formula	space group	case	expt.	functional	remark	mean linear thermal expansion coefficient at 300 K [10⁻⁶/K]	mean Grüneisen parameter at 300 K	heat capacity at constant pressure at 300 K [J/(mol K)]	entropy at 298.15 K [J/(mol K)]
ordered Ta₀.₅Nb₀.₅Al₃	Cmmm	-	-	PET-OMAD-S (machine-learned potential)	-	13.23	2.042	90.52	97.04
Be₂ZnCu₃	P-3m1	-	-	GGA-PBEsol	-	15.05	1.922	135.96	166.26
Ta₃TiC₄	Pm-3m	-	-	GGA-PBEsol	-	5.066	1.786	145.92	143.44
B2 CaTl	-	-	-	GGA-PBEsol	-	20.34	1.548	50.78	95.76
LiF	Fm-3m	-	linear thermal expansion coefficient 37 10⁻⁶/K (273 to 373 K), Grüneisen parameter 1.64 (NaCl structure, 298 K, thermal expansion data), heat capacity 41.9 J/(mol K) (298.15 K), standard entropy 35.6 J/(mol K) (cubic, 298 K)	PET-OMAD-S (machine-learned potential)	-	33.31	1.881	42.98	36.14
SnSiC2	P-4m2	-	-	PET-OMAD-S (machine-learned potential)	-	3.079	0.738	66.08	59.12
Nb2FeRuSb2	P-4m2	-	-	GGA-PBEsol	-	6.250	1.632	139.68	175.14
NbV₃Fe₄Sb₄	P-43m	-	-	GGA-PBEsol	-	7.218	1.653	274.4	326.5
rock-salt LiH	-	-	linear thermal expansion coefficient 36.5 10⁻⁶/K (300 K, quoted in Table 2), heat capacity 27.9 J/(mol K) (298.15 K), standard entropy 20.01 J/(mol K) (298 K)	GGA-PBEsol	doubtful	27.12	1.087	27.36	18.026
rock-salt ScAs	Fm-3m	-	-	GGA-PBEsol	-	10.38	1.488	47.22	59.38
L12 Ti₃Al	Pm-3m	-	Ti3Al (P63/mmc): linear thermal expansion coefficient 12 10⁻⁶/K (296 to 1273 K)	GGA-PBEsol	-	9.356	1.391	94.64	107.44
half-Heusler ScPdSb	F-43m	-	-	PET-OMAD-S (machine-learned potential)	-	10.01	1.611	72.06	103.68
Ti₃NbC₄	Pm-3m	-	-	PET-OMAD-S (machine-learned potential)	-	7.498	1.961	142.88	111.04
Sr4Te3Se	Pm-3m	-	-	PET-OMAD-S (machine-learned potential)	-	19.66	1.904	202.00	362.48
LaPb₃	Pm-3m	-	linear thermal expansion coefficient 17.7 10⁻⁶/K (298 K, thermal expansion measured between 77 and 900 K)	GGA-PBEsol	-	17.48	2.017	103.68	216.16
α-Al	-	-	linear thermal expansion coefficient 23.8 10⁻⁶/K (fcc, 273 to 373 K), Grüneisen parameter 2.22 (298 K, from compiled expansion), heat capacity 24.2 J/(mol K) (fcc, 298 K), standard entropy 28.3 J/(mol K) (298.15 K, evaluated compilation)	GGA-PBEsol	-	19.06	2.012	23.80	26.71
3C-SiC	-	4 GPa	SiC (3C, F-43m) at ambient pressure: heat capacity 27 J/(mol K) (298 K); SiC (cubic, F-43m) at ambient pressure: linear thermal expansion coefficient 4.8 10⁻⁶/K (single crystal, whisker), standard entropy 16.5 J/(mol K) (298 K); SiC (phase not stated) at ambient pressure: Grüneisen parameter 0.76 (300 K)	GGA-PBE	-	2.239	0.704	27.10	16.908
rock-salt NaBr	Fm-3m	6 GPa	NaBr (Fm-3m) at ambient pressure: standard entropy 86.82 J/(mol K) (single crystal, 298.15 K, low-temperature calorimetry); NaBr (NaCl structure, Fm-3m) at ambient pressure: Grüneisen parameter 1.72 (298 K, thermal expansion data); NaBr (cubic, Fm-3m) at ambient pressure: heat capacity 51.92 J/(mol K) (single crystal); NaBr (rocksalt, Fm-3m) at ambient pressure: linear thermal expansion coefficient 42 10⁻⁶/K (293 K)	GGA-PBEsol	-	17.68	1.400	48.50	72.86
MgO	Fm-3m	-	linear thermal expansion coefficient 13.5 10⁻⁶/K (average), Grüneisen parameter 1.54 (NaCl structure, thermodynamic), heat capacity 37.15 J/(mol K) (periclase, 298 K), standard entropy 6.44 cal/(mol K) (periclase, 298 K)	GGA-PBEsol	-	10.73	1.570	37.70	27.48
K₄H₃F	Pm-3m	-	-	PET-OMAD-S (machine-learned potential)	doubtful	48.85	1.551	168.48	228.96
Al4As3P	P-43m	-	-	PET-OMAD-S (machine-learned potential)	-	3.597	0.471	174.80	212.40
Na4I3Br	Pm-3m	-	-	DFT-LDA	-	40.32	1.939	208.56	372.72
rock-salt HfC	-	-	linear thermal expansion coefficient 6.4 10⁻⁶/K (cubic, 298 to 1273 K), heat capacity 34.2 J/(mol K) (293 K), standard entropy 9.85 cal/(mol K) (298 K)	PET-OMAD-S (machine-learned potential)	-	6.632	1.740	38.74	41.60
cubic HfB	-	-	-	PET-OMAD-S (machine-learned potential)	-	7.322	1.656	39.54	44.80
MgTe	F-43m	-	MgTe (hexagonal, P63mc): standard entropy 74.5 J/(mol K) (298 K)	GGA-PBEsol	-	3.802	0.357	47.02	77.62
HfScN₂	P4/mmm	-	-	GGA-PBEsol	-	6.160	1.677	77.08	69.68
AlB2-type ScB₂	-	-	linear thermal expansion coefficient 7.1 10⁻⁶/K (293 to 873 K, average over directions)	GGA-PBEsol	-	5.593	1.228	48.78	32.88
rhombohedral Sb	R-3m	-	linear thermal expansion coefficient 10.8 10⁻⁶/K (mean, mostly over 0-100 C), Grüneisen parameter 0.86, heat capacity 25.2 J/(mol K) (grey, 298 K), standard entropy 10.88 cal/(mol K) (rhombohedral)	GGA-PBEsol	-	10.88	1.014	24.80	46.11
ordered Mg₂Sn₀.₂₅Ge₀.₇₅	Pm-3m	-	-	GGA-PBEsol	-	15.63	1.387	71.10	92.88
cubic BP	-	5 GPa	BP (F-43m) at ambient pressure: standard entropy 27 J/(mol K); BP (cubic, F-43m) at ambient pressure: heat capacity 29.6 J/(mol K); BP (zinc blende, F-43m) at ambient pressure: linear thermal expansion coefficient 3.2 10⁻⁶/K (300 K, single-crystal XRD plus neutron powder diffraction)	GGA-PBEsol	-	2.401	0.640	28.66	19.430
ordered CaTe₀.₅S₀.₅	P4/mmm	-	-	GGA-PBEsol	-	21.13	2.084	49.46	73.86
ordered Cs₀.₂₅Rb₀.₇₅Cl	Pm-3m	-	-	GGA-PBEsol	-	37.64	1.638	51.80	98.74